First-principles data

Formula, Space group, lab value, Theory, Result
Cs3Ce3PuSe8, R-3m, -, r2SCAN+rVV10, energy above hull (E_hull) 13 meV/atom; cohesive energy 4.65 eV atom⁻¹; total density of states (TDOS) at EF 1.09 per eV per atom; Sommerfeld parameter γ from the bare DOS at EF 38.4 mJ/(mol K²); density ρ 5.21 g/cm³; heat of formation with spin-orbit effects included -1.936 eV atom⁻¹
La₂PdPt₃Sn₂, "P3m1, No. 156", -, r²SCAN, energy above hull (E_hull) 49 meV/atom; cohesive energy 5.43 eV atom⁻¹; total density of states (TDOS) at EF 0.53 per eV per atom; Sommerfeld parameter γ from the bare DOS at EF 10.08 mJ/(mol K²); density ρ 11.3 g/cm³; heat of formation with spin-orbit effects included -0.958 eV atom⁻¹
SrAuZn, "P-6m2, No. 187", -, r²SCAN, energy above hull (E_hull) 0.0 meV/atom; cohesive energy 2.85 eV atom⁻¹; total density of states (TDOS) at EF 0.51 per eV per atom; Sommerfeld parameter γ from the bare DOS at EF 3.60 mJ/(mol K²); density ρ 7.72 g/cm³; heat of formation with spin-orbit effects included -0.627 eV atom⁻¹
GdAuPb, "F-43m, No. 216", -, r²SCAN, energy above hull (E_hull) 0.0 meV/atom; cohesive energy 4.21 eV atom⁻¹; total density of states (TDOS) at EF 0.02 per eV per atom; Sommerfeld parameter γ from the bare DOS at EF 0.15 mJ/(mol K²); density ρ 11.65 g/cm³; heat of formation with spin-orbit effects included -0.807 eV atom⁻¹
BaSn₂Sb₂, "R-3m, No. 166", -, r2SCAN+rVV10, energy above hull (E_hull) 106 meV/atom; cohesive energy 3.39 eV atom⁻¹; total density of states (TDOS) at EF 0.009 per eV per atom; Sommerfeld parameter γ from the bare DOS at EF 0.10 mJ/(mol K²); density ρ 5.27 g/cm³; heat of formation with spin-orbit effects included -0.436 eV atom⁻¹
LiRh, "P-6m2, No. 187", "Sommerfeld coefficient = 7.2 mJ/(mol K²) (at low temperatures, from the specific heat, on single crystals)", r²SCAN, energy above hull (E_hull) 0.0 meV/atom; cohesive energy 3.68 eV atom⁻¹; total density of states (TDOS) at EF 0.54 per eV per atom; Sommerfeld parameter γ from the bare DOS at EF 2.52 mJ/(mol K²); density ρ 6.95 g/cm³
Cu₂MnCl₅, "Cm, No. 8", -, r2SCAN+U+rVV10, energy above hull (E_hull) 104 meV/atom; total density of states (TDOS) at EF 0.03 per eV per atom; Sommerfeld parameter γ from the bare DOS at EF 0.64 mJ/(mol K²); density ρ 3.26 g/cm³
SrPdGaAl, "R3m, No. 160", -, r²SCAN, energy above hull (E_hull) 100 meV/atom; cohesive energy 3.70 eV atom⁻¹; total density of states (TDOS) at EF 0.52 per eV per atom; Sommerfeld parameter γ from the bare DOS at EF 4.96 mJ/(mol K²); density ρ 5.24 g/cm³
Sc4RuCu3, P4/mmm, -, r²SCAN, energy above hull (E_hull) 1 meV/atom; cohesive energy 4.64 eV atom⁻¹; total density of states (TDOS) at EF 0.64 per eV per atom; Sommerfeld parameter γ from the bare DOS at EF 12.08 mJ/(mol K²); density ρ 5.82 g/cm³
Hf6N5, C2/m, -, r²SCAN, energy above hull (E_hull) 39 meV/atom; cohesive energy 7.39 eV atom⁻¹; total density of states (TDOS) at EF 0.33 per eV per atom; Sommerfeld parameter γ from the bare DOS at EF 8.7 mJ/(mol K²); density ρ 13.66 g/cm³; heat of formation with spin-orbit effects included -1.735 eV atom⁻¹
V₂CrFe, "P4/mmm, No. 123", -, r²SCAN, energy above hull (E_hull) 0.0 meV/atom; cohesive energy 4.46 eV atom⁻¹; total density of states (TDOS) at EF 0.46 per eV per atom; Sommerfeld parameter γ from the bare DOS at EF 4.32 mJ/(mol K²); density ρ 6.86 g/cm³
La₂Al₂Ge₃, "C2/m, No. 12", -, r²SCAN, energy above hull (E_hull) 17 meV/atom; cohesive energy 4.50 eV atom⁻¹; total density of states (TDOS) at EF 0.50 per eV per atom; Sommerfeld parameter γ from the bare DOS at EF 8.19 mJ/(mol K²); density ρ 5.46 g/cm³
V₃CrFe₂, "Cmmm, No. 65", -, r²SCAN, energy above hull (E_hull) 11 meV/atom; cohesive energy 4.54 eV atom⁻¹; total density of states (TDOS) at EF 0.70 per eV per atom; Sommerfeld parameter γ from the bare DOS at EF 9.96 mJ/(mol K²); density ρ 6.86 g/cm³
Ti2Ta6V, C2/m, -, r²SCAN, energy above hull (E_hull) 79 meV/atom; cohesive energy 6.81 eV atom⁻¹; total density of states (TDOS) at EF 1.36 per eV per atom; Sommerfeld parameter γ from the bare DOS at EF 28.80 mJ/(mol K²); density ρ 13.01 g/cm³; heat of formation with spin-orbit effects included 0.046 eV atom⁻¹
BaV₂P₂, "I4/mmm, No. 139", -, r²SCAN, energy above hull (E_hull) 25 meV/atom; cohesive energy 4.65 eV atom⁻¹; total density of states (TDOS) at EF 0.10 per eV per atom; Sommerfeld parameter γ from the bare DOS at EF 1.15 mJ/(mol K²); density ρ 4.95 g/cm³
BaCuSi₂, "Pmmn, No. 59", -, r²SCAN, energy above hull (E_hull) 70 meV/atom; cohesive energy 4.15 eV atom⁻¹; total density of states (TDOS) at EF 0.31 per eV per atom; Sommerfeld parameter γ from the bare DOS at EF 2.92 mJ/(mol K²); density ρ 4.89 g/cm³